{"formula": "Cs3Y2I9", "sg": "R-3c", "xc": "PBEsol ΔSCF, scaled to measurement", "predicted lowest Ce³⁺ 4f → 5d excitation energy [eV]": 3.29}
{"formula": "Sr2Si5N8", "sg": "No. 62", "xc": "PBEsol ΔSCF, scaled to measurement", "predicted lowest Ce³⁺ 4f → 5d excitation energy [eV]": 2.99}
{"formula": "Sr3Ga2N4", "sg": "Pnna", "xc": "r2SCAN+U ΔSCF, scaled to measurement", "predicted lowest Ce³⁺ 4f → 5d excitation energy [eV]": 2.36}
{"formula": "Li8Ca5MgSi4N12", "sg": "C2/m", "xc": "PBEsol ΔSCF, scaled to measurement", "predicted lowest Ce³⁺ 4f → 5d excitation energy [eV]": 1.79}